{"compound": "SrAsO3", "space_group": "P1", "method": "r2SCAN", "vibrational entropy (50 K) [J/(mol K)]": 15.5, "vibrational entropy (100 K) [J/(mol K)]": 42.5, "vibrational entropy (200 K) [J/(mol K)]": 89.0, "vibrational entropy (298 K) [J/(mol K)]": 125.0, "vibrational entropy (600 K) [J/(mol K)]": 200.0, "vibrational entropy (1000 K) [J/(mol K)]": 260.5}
{"compound": "In5AlN6", "space_group": "R3", "method": "PET-OMAD-S (machine-learned potential)", "lowest optical phonon at the zone centre (negative if imaginary) [cm⁻¹]": 88.55, "mean linear thermal expansion coefficient at 300 K [10⁻⁶/K]": 4.139, "mean Grüneisen parameter at 300 K": 0.798, "heat capacity at constant pressure at 300 K [J/(mol K)]": 229.0, "entropy at 298.15 K [J/(mol K)]": 250.8}
{"compound": "V2CoTe6", "space_group": "C2/m", "method": "r2SCAN+rVV10", "energy above hull [meV/atom]": 86, "cohesive energy [eV/atom]": 3.66, "states at Fermi level [per eV per atom]": 0.49, "unenhanced Sommerfeld coefficient [mJ/(mol K²)]": 10.44, "density [g/cm³]": 6.84, "formation energy with spin-orbit coupling [eV/atom]": -0.342}
{"compound": "VCrMn2", "space_group": "Fm-3m", "method": "r2SCAN", "energy above hull [meV/atom]": 0.0, "cohesive energy [eV/atom]": 3.80, "states at Fermi level [per eV per atom]": 0.29, "unenhanced Sommerfeld coefficient [mJ/(mol K²)]": 2.76, "density [g/cm³]": 6.38}
{"compound": "V4N5", "space_group": "I4/m", "method": "PBEsol+DMFT", "electronic heat capacity coefficient γ [mJ/(mol K²)]": 12.123}
{"compound": "monoclinic HfO2", "method": "r2SCAN, harmonic, at constant volume", "harmonic heat capacity at 298 K by r2SCAN [J/(mol K)]": 56.4, "expt.": "heat capacity = 60.3 J/(mol K) (298.15 K, evaluated compilation)"}
{"compound": "ZnCo8Zr3", "space_group": "R3m", "method": "r2SCAN", "energy above hull [meV/atom]": 29, "cohesive energy [eV/atom]": 4.90, "states at Fermi level [per eV per atom]": 1.02, "unenhanced Sommerfeld coefficient [mJ/(mol K²)]": 28.8, "density [g/cm³]": 8.33}
{"compound": "chalcopyrite CuBSe2", "method": "r2SCAN", "volume at 300 K [Å³/atom]": 17.10, "density at 300 K [g/cm³]": 5.64, "static bulk modulus [GPa]": 98, "bulk modulus at 0 K [GPa]": 95, "bulk modulus at 300 K [GPa]": 93, "heat capacity at constant pressure at 300 K [J/(mol K)]": 86.4}
{"compound": "RuScP", "space_group": "P-62m", "method": "r2SCAN", "vibrational entropy (50 K) [J/(mol K)]": 5.4, "vibrational entropy (100 K) [J/(mol K)]": 20.4, "vibrational entropy (200 K) [J/(mol K)]": 52.8, "vibrational entropy (298 K) [J/(mol K)]": 77.7, "vibrational entropy (600 K) [J/(mol K)]": 126.9, "vibrational entropy (1000 K) [J/(mol K)]": 164.1}
{"compound": "MnCa4Te5", "space_group": "I-4", "method": "a learned potential, harmonic, at constant volume, without any electrons' part, on a structure that the potential relaxed and DFT didn't", "harmonic heat capacity at 298 K by a learned potential [J/(mol K)]": 240}
{"compound": "CoPd3", "space_group": "R-3m", "method": "r2SCAN", "energy above hull [meV/atom]": 30, "cohesive energy [eV/atom]": 4.25, "states at Fermi level [per eV per atom]": 0.84, "unenhanced Sommerfeld coefficient [mJ/(mol K²)]": 7.96, "density [g/cm³]": 11.17}
{"compound": "Pd5FeTe", "space_group": "P4/mmm", "method": "r2SCAN", "energy above hull [meV/atom]": 27, "cohesive energy [eV/atom]": 4.14, "states at Fermi level [per eV per atom]": 0.54, "unenhanced Sommerfeld coefficient [mJ/(mol K²)]": 8.96, "density [g/cm³]": 10.2, "formation energy with spin-orbit coupling [eV/atom]": -0.209}
{"compound": "Ta3Rh3Pd2", "space_group": "Pmmm", "method": "r2SCAN", "energy above hull [meV/atom]": 87, "cohesive energy [eV/atom]": 6.50, "states at Fermi level [per eV per atom]": 0.73, "unenhanced Sommerfeld coefficient [mJ/(mol K²)]": 13.84, "density [g/cm³]": 14.46, "formation energy with spin-orbit coupling [eV/atom]": -0.454}
{"compound": "LuNi4P2", "space_group": "P42/mnm", "method": "Eliashberg theory (on r2SCAN's linear response, with PBEsol's spin-orbit correction)", "Sommerfeld coefficient γ in r2SCAN, with any correction for spin-orbit coupling [mJ/(mol K²)]": 13.38, "superconducting temperature by anisotropic Eliashberg theory in r2SCAN, with any correction for spin-orbit coupling [K]": 0.0, "electron-phonon coupling λ": 0.29, "superconducting temperature by isotropic Eliashberg theory [K]": 0.0, "product of λ and the phonons' mean square energy in r2SCAN, with any correction for spin-orbit coupling [meV²]": 193, "logarithmic mean energy of the phonons that couple in r2SCAN, with any correction for spin-orbit coupling [meV]": 21.2, "expt.": "Sommerfeld coefficient = 15.61 mJ/(mol K²) (below 10 K, from the heat capacity, on a polycrystal)"}
{"compound": "In5ZnSr6", "space_group": "Cmmm", "method": "r2SCAN", "energy above hull [meV/atom]": 29, "cohesive energy [eV/atom]": 2.50, "states at Fermi level [per eV per atom]": 0.52, "unenhanced Sommerfeld coefficient [mJ/(mol K²)]": 14.8, "density [g/cm³]": 4.91}
{"compound": "Y2CmN3", "space_group": "P-3m1", "method": "r2SCAN", "energy above hull [meV/atom]": 11, "cohesive energy [eV/atom]": 6.22, "states at Fermi level [per eV per atom]": 0.04, "unenhanced Sommerfeld coefficient [×10⁻⁴ k_B/K per atom]": 0.10, "density [g/cm³]": 8.55, "net moment [μB per formula unit]": 7}